Simulation summary

Formula & Symmetry & Case & Method & Theoretical band gap [eV] & experimental value \\
\hline
LiTi$_{2}$As$_{3}$ & P$\bar{4}$m2, No. 115 & - & rSCAN & 0.0 & - \\
Ta3V7FeAl & P3m1 & on the lattice of Ta3Mn7FeAl & HSE06 & 0.0 & - \\
CdGa2O4 & P-42m & - & B3LYP & 3.3 & CdGa2O4 (Fd-3m): band gap 3.5 eV (powder, diffuse reflectance) \\
Fe$_{7}$Ga & I4/mmm, No. 139 & - & rMS-RPBEl & 0.0 & - \\